SCAN gives Cs2PbCl2At2 (I4/mmm) a heat of formation of -1.7 eV atom⁻¹. GGA-PBEsol gives delafossite CuAlO2 (R-3m) (-1% biaxial strain in the (11-20) plane) (remark: without LO-TO splitting) a highest phonon wavenumber at q = 0 (without LO–TO splitting) of 776 cm^-1. In experiments on unstrained CuAlO2 (rhombohedral delafossite, R-3m), the highest zone-centre phonon is 767.2 cm⁻¹ (Raman spectroscopy). HSE predicts that C on N's site next to Ca on Ga's site in wurtzite GaN (P63mc) has a metastable triple donor level (3+/2+) above Ev of 0.49 eV, a metastable triple donor level (3+/2+) below Ec of 2.71 eV, a metastable double donor level (2+/1+) above Ev of 1.11 eV, a metastable double donor level (2+/1+) below Ec of 2.09 eV, a metastable donor level (1+/0) above Ev of 0.79 eV and a metastable donor level (1+/0) below Ec of 2.41 eV. r2SCAN+rVV10 with HSE06 band edges predicts that I-42d MgSiAs2(110) on I-42d AgInS2(110) (remark: this method missed its lab check) has a valence band offset (MgSiAs2 relative to AgInS2) of 0.47 eV and a conduction band offset (MgSiAs2 relative to AgInS2) of 0.77 eV. r²SCAN predicts that cubic Cs2SrPbF6 (Fm-3m) has a cesium electric field gradient (Vzz) of 0.00 ×10²¹ V/m², a strontium electric field gradient (Vzz) of 0.00 ×10²¹ V/m², a lead electric field gradient (Vzz) of 0.00 ×10²¹ V/m², a fluorine electric field gradient (Vzz) of 1.42 ×10²¹ V/m² and an EFG asymmetry parameter η at the F site of 0.00. r²SCAN gives the (10-10) surface of LaAlH6 (R-3m) (ending in H over 2 H and LaAl, from the bulk band edges) a conduction band minimum below the vacuum level of 3.1 eV. r2SCAN+rVV10 predicts that monoclinic Sr3AsN (C2/m) has an arsenic electric field gradient (Vzz) of 7.77 ×10²¹ V/m², an EFG asymmetry parameter η at the As site of 0.62, an As NQCC (absolute value) of 58.4 MHz and a position of the highest-frequency peak in the arsenic NQR spectrum of 31.0 MHz. r²SCAN predicts that VCoAs (Pnma) (at 600 K) has a Λ_median of heat-carrying phonons of 17 nm, a κ-weighted median phonon speed of 3.2 km/s and a κ-weighted median phonon relaxation time of 4.9 ps. HSE predicts that Al on Ge's site next to C on Ge's site in diamond-cubic Ge (Fd-3m) has a binding energy for EF at the VBM (positive means attraction) of 0.64 eV, a binding energy for EF at midgap (positive means attraction) of 0.64 eV, a binding energy for EF at the CBM (positive means attraction) of 0.64 eV and a binding energy for neutral defects (positive means attraction) of 0.64 eV. r²SCAN predicts that PbHgF6 (R-3) has a basal-plane hole effective mass of 2.9 m_0 and a mh* (∥ c) of 1.6 m_0. r²SCAN predicts that a neutral Ta monovacancy in rhombohedral TaW7 (R-3m) (Ta-rich limit) has a formation energy of the unrelaxed defect of 4.61 eV and a change in total magnetic moment of 0.0 Bohr magnetons. r²SCAN predicts that Mn3Co20B6 (Fm-3m) (at 600 K) (remark: metallic, and in good metals electrons carry most of the heat; by PBEsol, their part is 5.2 W/(m K) at 300 K; the lattice part leaves out scattering by electrons, so may be too high) has a κph of 4.0 W/m-K, a lattice thermal conductivity without isotope scattering of 4.0 W/m-K, a κL at 100 nm grain size of 3.2 W/m-K, a lattice thermal diffusivity of 0.99 mm²/s, a ρc_v of 4.05 MJ/(m³ K) and an anharmonic phonon linewidth as a percentage of phonon frequency (weighted by heat capacity) of 2.2.